DFT results

Au₃TaTe₄ (P4̄3m), temperature: 600, bands: hse06, carriers: electrons, doping: 19
functional: AMSET without the carriers' screening of phonons (r2SCAN's bands fitted to HSE06's, with spin-orbit coupling)
thermoelectric power from AMSET for 10¹⁹ electrons/cm³ at 600 K: -603 μV/K
peak n-type thermoelectric power factor S²σ at 600 K from AMSET: 25.6 μW/(cm K²)
AMSET-calculated best-axis power factor (PF) at 600 K, maximized over electron concentration: 25.6 μW/(cm K²)
ratio of the maximum n-type power factor along the best axis to the worst-axis power factor at the same carrier concentration (AMSET, 600 K): 1.0
maximum figure of merit zT under electron doping at 600 K using an assumed lattice thermal conductivity: 1.10

interface of In₀.₁₈₇₅Al₀.₁₂₅Ga₀.₆₈₇₅N with AlₓGa₁₋ₓN (x = 0.5) (substrate: GaN(0001))
functional: HSE06 + SOC
remark: this method failed a lab check: barrier for holes
hole barrier from In₀.₁₈₇₅Al₀.₁₂₅Ga₀.₆₈₇₅N into Al₀.₅Ga₀.₅N: 0.436 eV

CaF₂ (Fm3̄m), vacancy–F defect pair (V_Ca–Fᵢ)
functional: HSE
remark: the host may rearrange around v_Ca–F_i(+2); the host may rearrange around v_Ca(+1); a lower state of v_Ca(+1) may be missing; the host may rearrange around F_i(+1)
complex binding energy for Fermi level at the host's own trapped hole's level (positive if bound): 0.61 eV

FeF4 (Cmmm)
functional: rev-vdW-DF2
remark: not the ground state
net magnetization: 0.00 μB per atom

FePd₂Se₂ (Ibam), dilute solid solution of silicon
functional: r²SCAN
remark: it replaces Se
ΔH_sol at saturation: 1.15 eV
ΔV: -1.9 Å³ per solute atom

rhombohedral perovskite LaAlO₃, shear strain of +4.5% between the [0001] and [112̄0] directions
functional: HSE
energy at which optical absorption first reaches 10 per micrometre: 6.227 eV
reflectivity at 589 nm: 11.66 %
n at 589 nm: 2.037
optical extinction coefficient at a wavelength of 589 nm: 0.000
n at 193 nm: 2.761
optical extinction coefficient at a wavelength of 193 nm: 0.306
measured: unstrained LaAlO3 (R-3c): refractive index = 2 (at 1240 nm, spectroscopic ellipsometry)

AmICl (Pnma)
functional: r2SCAN+rVV10
energy above the ground-state hull: 0.0 meV per atom
cohesion energy: 3.95 eV atom⁻¹
crystal density: 7.71 g/cm3
formation energy with SOC: -2.062 eV atom⁻¹

Sr2CoMoO6 (P-1)
functional: r2SCAN+U
CBM effective mass: 2.90 m_0

C₅H₉Br₄FeN₂ (P2₁)
functional: r2SCAN+rVV10
effective mass mn* for electrons 2° away from the c axis: 14 m_0
mn* at 2° to the bc-plane normal: 24 m_0

Zr₂Ru₅B₂P (P4/mbm)
functional: r²SCAN
formation enthalpy: -0.74 eV atom⁻¹

NaBaSbS₃ (P2₁/c)
functional: r2SCAN and r2SCAN+rVV10
highest infrared-active longitudinal optical mode frequency: 351 cm-1

SrSn (Cmcm)
functional: r²SCAN
absorptive part ε2 of the interband dielectric function averaged from 800 to 2500 nm: 6.4

Zr₂Ni₃Si (R3̄m)
functional: r²SCAN
mean atoms-in-molecules (AIM) charge on Zr: 1.43 e
mean atoms-in-molecules (AIM) charge on Ni: -0.79 e
mean atoms-in-molecules (AIM) charge on Si: -0.47 e

CoGe(100) (C2/m)/BeSiN₂(120) (Pna2₁)
functional: r2SCAN+rVV10
shortest interfacial contact distance: 1.99 Å
interfacial dipole shift: 0.0279 eV

Ti₆Ga₂Al (P6̄2m)
functional: r²SCAN
Ti 3d partial density of states at the Fermi level per eV per Ti atom: 1.01
Ga 4s partial density of states at the Fermi level per eV per Ga atom: 0.007
Ga 4p partial density of states at the Fermi level per eV per Ga atom: 0.17
Al 3p partial density of states at the Fermi level per eV per Al atom: 0.14

ordered ZnTe₀.₅Se₀.₅ (R3m)
functional: AMSET without the carriers' screening of phonons (r2SCAN's bands fitted to HSE06's, with spin-orbit coupling)
Fröhlich scattering fraction for electrons in the impurity-free crystal at 600 K: 97 %
ratio of the maximum n-type power factor along the best axis to the worst-axis power factor at the same carrier concentration (AMSET, 600 K): 1.2
AMSET-calculated best-axis power factor (PF) at 600 K, maximized over electron concentration: 5.1 μW/(cm K²)
σ (AMSET, ne = 10¹⁹ cm⁻³, T = 600 K): 189 S/cm
electron drift mobility μ computed using AMSET at a carrier density of 10¹⁹ cm⁻³ and 600 K: 118 cm² V⁻¹ s⁻¹

LaIrSn (P6̄2m)
functional: r²SCAN
lightness (L*): 75
redness (a*): 3
CIELAB b* (+ yellow, − blue): -3
colour coordinate C* (CIELAB): 4

BiInTeO₆ (P3̄1c)
functional: r²SCAN
elastic stiffness constant C11: 259 GPa
elastic stiffness constant C12: 130 GPa
elastic stiffness constant C13: 95.6 GPa
elastic stiffness constant C33: 150 GPa
elastic stiffness constant C44: 72.3 GPa
elastic stiffness constant C15: 18.2 GPa

CsBi₂Cl₇ (Cmmm)
functional: r2SCAN+rVV10
density of states effective mass for electrons: 0.58 m_0
conduction band effective density of states Nc at 300 K: 1.1e+19 per cm³
CB1–CB2 separation: 0.54 eV
effective hole mass: 0.54 m_0
m*_DOS,h: 0.81 m_0
valence band effective density of states Nv at 300 K: 1.8e+19 per cm³

LiNb₈O₁₀ (I4₁/amd)
functional: r²SCAN
modulus of rigidity (G): 68 GPa
Young's modulus: 181 GPa

NiMnCl4 (P2/m)
functional: r2SCAN+U+rVV10
energy above the ground-state hull: 12 meV per atom
crystal density: 3.31 g/cm3

CoMn₂O₆ (Cmce)
functional: HSE
largest absolute integrated magnetization in any Mn atomic sphere: 2.68 μB
largest absolute integrated magnetization in any Co atomic sphere: 1.12 μB

Cu₂PdGeS₄ (I4̄2m)
functional: r²SCAN
principal EFG component Vzz at the Cu site: -0.51 ×10²¹ V/m²
EFG asymmetry parameter η at the Cu site: 0.00
magnitude of the Cu quadrupole coupling constant: 2.72 MHz
highest ν_NQR(Cu): 1.36 MHz
principal EFG component Vzz at the Ge site: -0.68 ×10²¹ V/m²
EFG asymmetry parameter η at the Ge site: 0.00

BiZn₂SbO₆ (R3)
functional: r²SCAN
formation enthalpy: -1.50 eV atom⁻¹